Computed values

Within r2SCAN, antifluorite Na2S (Fm-3m) is found to have a volume of 23.0 Å³/atom. In the lab, it shows a volume of 23.39 Å³/atom (diffraction).
InCu (P4/nmm) was studied in PBEsol, where its volume equals 17.6 Å³/atom.
Within rev-vdW-DF2, AlB2N2P (I-4m2) is found to have a volume of 9.5 Å³/atom.
MgZnSSe (P3m1) was studied in PET-MAD-S 1.6+D3(BJ) (machine-learned potential), where its volume equals 22.4 Å³/atom.
Fe3Te (Pmmn) was studied in r2SCAN, where its volume equals 17.6 Å³/atom.
Within PBEsol, cubic boron nitride (-2% uniaxial strain along [110]) is found to have a volume of 5.8 Å³/atom. Measurements on unstrained BN (F-43m) find a volume of 5.91 Å³/atom (diffraction).
CoAs2O4 (P21) was studied in r2SCAN+U, where its volume equals 14.8 Å³/atom.
Within r2SCAN+rVV10, Na5O2Cl (R3m) is found to have a volume of 16.4 Å³/atom.
Within r2SCAN, BaPt<sub>2</sub>Ga<sub>2</sub> (I4/mmm) is found to have a volume of 21.4 Å³/atom.
Ba<sub>2</sub>UTiO<sub>6</sub> (I4/mmm) was studied in r2SCAN+U, where its volume equals 15.0 Å³/atom.
SnGeSeTe (R3m) (+1% uniaxial strain along [0001]) was studied in MACE-MPA-0 (machine-learned potential), where its volume equals 28.8 Å³/atom.
Within PBE, ordered Cs<sub>0.5</sub>Rb<sub>1.5</sub>Se<sub>3</sub> (Cm) is found to have a volume of 36.6 Å³/atom.
Within r2SCAN+U, NaBaFe<sub>2</sub>O<sub>6</sub> (R-3m) is found to have a volume of 12.3 Å³/atom.
Within r2SCAN+rVV10, LiNbO3-type zinc metatitanate (R3c) is found to have a volume of 10.2 Å³/atom.
c-boron monophosphide was studied in WC, where its volume equals 11.6 Å³/atom. Experiment gives it a volume of 11.77 Å³/atom (diffraction).
Within r2SCAN+rVV10, K2GeAs2 (Ibam) is found to have a volume of 30.2 Å³/atom. In the lab, K2GeAs2 (Ibam) shows a volume of 30.58 Å³/atom (diffraction).
Li<sub>4</sub>Ti<sub>3</sub>O<sub>8</sub> (F222) was studied in r2SCAN, where its volume equals 9.4 Å³/atom.
Within MACE-MPA-0 (machine-learned potential), Lu (P63/mmc) is found to have a volume of 29.1 Å³/atom. Experiment gives it a volume of 29.69 Å³/atom (diffraction).
Within r2SCAN+rVV10, RbYTe2 (P63/mmc) is found to have a volume of 36.8 Å³/atom.
Within r2SCAN, Hf6FeAl2 (P-62m) is found to have a volume of 19.5 Å³/atom.
Within PBE, rock-salt sodium bromide is found to have a volume of 27.6 Å³/atom. When it is measured, the volume is 26.64 Å³/atom (diffraction).
arsenic monoxide (P2<sub>1</sub>/c) was studied in r2SCAN, where its volume equals 17.3 Å³/atom.
Within LDA, face-centered cubic platinum is found to have a volume of 14.7 Å³/atom. In the lab, it shows a volume of 15.09 Å³/atom (diffraction).
α-hafnium metal (at 1.5 GPa) was studied in LDA, where its volume equals 20.6 Å³/atom. In experiments on Hf (P63/mmc) at ambient pressure, the volume is 22.35 Å³/atom (diffraction).
KMgHF<sub>2</sub> (P-3m1) was studied in r2SCAN+rVV10, where its volume equals 12.5 Å³/atom.
Within SevenNet-l3i5 (machine-learned potential), RhH<sub>3</sub> (R-3c) (remark: doubtful: it relaxed to a cell whose proportions differ from the given one's by over 8%) is found to have a volume of 7.6 Å³/atom.
Within r2SCAN+rVV10, Ba<sub>2</sub>Cu<sub>2</sub>NiS<sub>4</sub> (Fddd) is found to have a volume of 21.2 Å³/atom.
Within PET-OMAD-S (machine-learned potential), L12 lanthanum tristannide is found to have a volume of 26.6 Å³/atom. In the lab, it shows a volume of 27.34 Å³/atom (diffraction).
Li<sub>3</sub>Au<sub>4</sub>Sn (Im-3m) was studied in PBEsol, where its volume equals 16.1 Å³/atom.
Within r2SCAN+U, MgHgCoWO<sub>6</sub> (P1) is found to have a volume of 13.4 Å³/atom.
InGa<sub>3</sub>AsP<sub>3</sub> (Amm2) was studied in r2SCAN+rVV10, where its volume equals 22.0 Å³/atom.
magnesium aluminium oxide spinel (Fd-3m) (-3% biaxial strain in the (001) plane) was studied in PET-OMAD-S+D3(BJ) (machine-learned potential), where its volume equals 9.1 Å³/atom. In experiments on unstrained MgAl2O4 (Fd-3m), the volume is 9.45 Å³/atom (diffraction).